Computed values

At the r2SCAN+D4 level, AuCuH2S2 (P2/c) shows a density of 5.48 g/cm³ and an energy above competing phases of 59 meV/atom.
At the PBEsol level, antifluorite Li2Se (+1% biaxial strain in the (111) plane) (remark: without LO-TO splitting) shows a top optical phonon of 349 cm-1.
According to PET-OMAD-S (machine-learned potential), the Ta-W-Mo compound TaWMo2 (Fm-3m) has an energy of formation of -0.12 eV/atom.
According to r2SCAN+rVV10, the strontium lutetium oxide SrLu2O4 (Pnma) has a net moment of 0.00 μB/atom.
According to r2SCAN, W7Al2 (P-3m1) has a density of 15.82 g/cm³, an energy above competing phases of 126 meV/atom, a cohesive energy of 6.94 eV/atom and a states at Fermi level of 0.65 per eV per atom.
According to r2SCAN, In6AlAs7 (Cm) (+0.8% uniaxial strain along [100]) has an energy relative to the unstrained cell of 0.328 meV/atom and a uniaxial stress, positive in tension of 0.477 GPa.
At the HSE06+D3 level, UTeO6 (Cmcm) shows a computed band gap of 3.40 eV.
According to HSE06@PBE, a nanosheet of tin platinum sulfide SnPtS4 has an electron affinity of 4.54 eV.
According to PBE, Ta5C2S4 (P3m1) has a density of 8.94 g/cm³, an energy above competing phases of 38 meV/atom, a cohesive energy of 7.10 eV/atom and a states at Fermi level of 0.44 per eV per atom.
According to PBE, Zn4Te3O (P-43m) has a volume of 24.2 Å³/atom.
At the PBEsol on HSE06 bands+SOC level, antifluorite Na2Te (-1.6% uniaxial strain along [110]) shows an electron mobility at 300 K (mean over directions) of 133.5 cm²/(V s), an electron mobility at 300 K (along the stress) of 133.4 cm²/(V s) and an electron mobility at 300 K (across the stress, on average) of 133.5 cm²/(V s).
According to LDA, wurtzite ZnS (P63mc) (+2.25% biaxial strain in the (0001) plane, other dimensions held) (remark: without LO-TO splitting) has a top optical phonon of 332 cm-1. In the lab, unstrained ZnS (F-43m) shows a highest zone-centre phonon of 277 cm⁻¹ (Raman scattering at room temperature).